Calculated properties

half-Heusler ZrNiGe in F-43m by r2SCAN meta-GGA => density 7.36 g cm⁻³, energy relative to competing phases -96 meV atom⁻¹, crystal binding energy relative to isolated atoms 5.60 eV atom⁻¹
MgAg2SiSSe3 in Cm, (010) face, film thickness 16.2 Å by HSE06 hybrid DFT => surface EA 4.05 eV
interface between Ga3Cu and ZrO2 by r2SCAN with HSE06 band edges (remark: a learned potential made the glass; doubtful) => hole injection barrier 3.99 eV
V-Mn-Ru compound VMnRu2 in P4/mmm by r2SCAN meta-GGA => elastic constant C11 406 GPa, elastic constant C12 123 GPa, elastic constant C13 185 GPa, elastic constant C33 358 GPa, elastic constant C44 149 GPa, elastic constant C66 106 GPa
Cu-Ag-Zn compound CuAg4Zn5 in P4/mmm by r2SCAN meta-GGA => Cu 3d projected DOS at the Fermi level (states/eV per Cu atom) 0.066, Ag 4d projected DOS at the Fermi level (states/eV per Ag atom) 0.036, Zn 3d projected DOS at the Fermi level (states/eV per Zn atom) 0.005
strontium metaborate (SrB2O4) in Pbcn by r2SCAN meta-GGA => vibrational contribution to the free energy at 50 K 107 meV atom⁻¹, vibrational contribution to the free energy at 100 K 105 meV atom⁻¹, vibrational contribution to the free energy at 200 K 97 meV atom⁻¹, vibrational contribution to the free energy at 298 K 82 meV atom⁻¹, vibrational contribution to the free energy at 600 K 10 meV atom⁻¹, vibrational contribution to the free energy at 1000 K -136 meV atom⁻¹
nickel palladium titanium oxide Ni2PdTiO6 in R3 by r2SCAN+U => in-plane (ab) electron effective mass 2.5 m_0, c-axis electron effective mass 1.0 m_0
calcium cadmium oxide CaCdO2 in P4/nmm by PBEsol+SOC => calculated VBM–CBM gap 1.07 eV [experimental value: Cd0.5Ca0.5O (alloy, Fm-3m): optical gap 2.83 eV]
titanium niobium sulfide Ti3NbS8 in R-3m by r2SCAN+rVV10 => cell volume per atom 19.8 Å³/atom
Cd4Se3Te in P4/mmm by rev-vdW-DF2 => cell volume per atom 24.5 Å³/atom
yttrium zinc phosphide YZn3P3 in P6_3/mmc by r2SCAN+rVV10 => formation energy -0.74 eV atom⁻¹
GeSeS in P21/c, Se on S's site, in the growth that favours it most by r2SCAN+rVV10 with HSE06 band edges => formation energy at the VBM for charge state +1 -0.14 eV, formation energy at the VBM for charge state 0 0.02 eV
chromium nickel silicide CrNi9Si2 in P4/mmm by r2SCAN meta-GGA => density of states at the Fermi energy 0.62 per eV per atom
CaSbF5 in C2/c by r2SCAN meta-GGA => convex hull distance ΔE_hull 80 meV atom⁻¹, crystal binding energy relative to isolated atoms 4.45 eV atom⁻¹, density 3.39 g cm⁻³, energy of formation including the spin-orbit interaction -3.150 eV atom⁻¹
CuMnS2 in Pmma by r2SCAN meta-GGA => interband contribution to ε2 at 0.5 eV 15, interband contribution to ε2 at 0.75 eV 20, interband contribution to ε2 at 1 eV 12, interband contribution to ε2 at 1.25 eV 10, interband contribution to ε2 at 1.5 eV 10, interband contribution to ε2 at 2 eV 5.5
barium strontium oxide Ba2SrO3 in Immm, at 300 kelvin by r2SCAN meta-GGA => intragranular κ_lat along the a axis (grain size 100 nm) 2.3 W/m·K, single-grain lattice thermal conductivity κl (b axis, 100 nm grain) 1.9 W/m·K, lattice thermal conductivity along the c axis within a single 100 nm grain 1.7 W/m·K
scandium indium oxide Sc3InO6 in R3 by r2SCAN meta-GGA => density 4.80 g cm⁻³, energy relative to competing phases 44 meV atom⁻¹, crystal binding energy relative to isolated atoms 6.46 eV atom⁻¹
Ba-Au-In compound Ba2Au3In2 in C2/m by r2SCAN meta-GGA => minimum gold–indium bond distance d_min 2.75 Å, closest Au–Au contact distance 2.78 Å, minimum barium–gold bond distance d_min 3.33 Å
Mg-Zn-Ga compound Mg3Zn2Ga3 in Cmcm by r2SCAN meta-GGA => R(450 nm) 75 %, R(550 nm) 71 %, R(633 nm) 67 %, R(650 nm) 67 %
lithium lutetium palladium germanide LiLuPdGe in F-43m by r2SCAN meta-GGA => formation energy -0.75 eV atom⁻¹
iron copper antimonide FeCuSb in R3m by r2SCAN meta-GGA => magnetic moment per atom 0.00 Bohr magnetons per atom [experimental value: FeCuSb (P4/nmm): saturation moment per atom 0.5667 μB (polycrystal, 2 K, SQUID magnetometry)]
Cu2Al2SeS3 in C2, S_Se, in the growth environment that most promotes this defect by r2SCAN with HSE06 band edges => formation energy at the VBM for charge state 0 0.00 eV, formation energy at the VBM for charge state -1 3.30 eV, formation energy at the VBM for charge state -2 5.87 eV
BaRhCu2 in R-3m by r2SCAN meta-GGA => elastic constant C11 166 GPa, elastic constant C12 74.8 GPa, elastic constant C13 19.5 GPa, elastic constant C33 109 GPa, elastic constant C44 7.9 GPa, elastic constant C14 7.7 GPa
PbB2S4 in Cccm by r2SCAN meta-GGA => cell volume per atom 19.4 Å³/atom